Formula; Symmetry; Case; Theory; V/N [A^3/atom]; expt.
monoclinic WAs2; C2/m, monoclinic; -; DFT-LDA; 16.4; -
rhombohedral W4Mo; R-3m, rhombohedral; -; PET-OMAD-S (machine-learned potential); 15.6; -
half-Heusler ScAuSn; F-43m; -; DFT-LDA; 21.4; volume = 22.04 Å³/atom (diffraction)
orthorhombic TaGe2; Cmcm, orthorhombic; -; r2SCAN+rVV10; 16.5; TaGe2 (P6222): volume = 15.79 Å³/atom (diffraction)
shandite Ni3Sn2S2; -; (0001)-plane biaxial strain: +1.5%; DFT (PBEsol); 16.1; unstrained Ni3Sn2S2 (R-3m): volume = 16.19 Å³/atom (diffraction)
BaThIr2N2; P-4m2; -; r2SCAN meta-GGA; 19.3; -
trigonal SrAuGeH; P3m1, trigonal; -; r2SCAN meta-GGA; 19.0; -
rhombohedral MgGeN2; R-3m, rhombohedral; (0001)-plane biaxial strain: +3%; DFT (PBEsol); 10.0; -
trigonal In2Ga2SSe3; P3m1, trigonal; -; PET-OMat-S+D3(BJ) (machine-learned potential); 26.1; -
MoSi2-type Ti2Zn; I4/mmm; -; r2SCAN meta-GGA; 16.1; -
L12 ScRh3; -; -; DFT (PBEsol); 14.5; volume = 14.93 Å³/atom (diffraction)
rhombohedral Ti15Ga2Sn3; R3m, rhombohedral; -; DFT (PBE); 17.4; -
triclinic Na2TiO3; P-1, triclinic; -; HSE06 hybrid DFT; 10.9; -
CoMnS2; P-4m2; -; r2SCAN meta-GGA; 19.6; -
tetragonal SiO(SO4); I422, tetragonal; -; r2SCAN meta-GGA; 18.7; -
ZrWN; P4/nmm; -; r2SCAN meta-GGA; 14.5; -
zinc-blende InP; F-43m; -; DFT-LDA; 24.8; volume = 25.03 Å³/atom (diffraction)
A7 Sb; -; -; DFT (PBEsol); 29.8; volume = 30.14 Å³/atom (diffraction)
Ga3NP2; I-4m2; -; DFT (PBEsol); 16.8; -
orthorhombic Rb2Zn3GaP4; C222, orthorhombic; -; r2SCAN meta-GGA; 22.8; -
AlF2; Amm2; no spin; r2SCAN meta-GGA; 14.1; -
rhombohedral RbScS2; R-3m, rhombohedral; -; DFT (PBEsol); 23.5; volume = 23.98 Å³/atom (293 K, diffraction)
cubic BAs; -; (001)-plane biaxial strain: +1.5%; PET-OMAD-S (machine-learned potential); 13.9; unstrained BAs (F-43m): volume = 13.63 Å³/atom (diffraction)
cubic Fe4Co11Cu; P-43m, cubic; -; r2SCAN meta-GGA; 11.2; -
monoclinic Li2BeGeO4; Pc, monoclinic; -; DFT (PBE); 9.7; -
orthorhombic TlLu2CuS4; Cmcm, orthorhombic; -; r2SCAN+rVV10; 21.6; -
double perovskite Sr2MnTeO6; P2_1/c, monoclinic; -; r2SCAN meta-GGA; 12.9; -
CoTi4S8; C2/m; -; r2SCAN meta-GGA; 17.6; -
Fe3AlO6; R3m; -; r2SCAN meta-GGA; 10.3; -
orthorhombic CsMgFeTe3; Cmcm, orthorhombic; -; r2SCAN meta-GGA; 35.0; -
Bi3TeBr7; R3m; -; HSE06+D3; 34.0; -
tetragonal YScNi; P4/mbm, tetragonal; -; r2SCAN meta-GGA; 21.5; -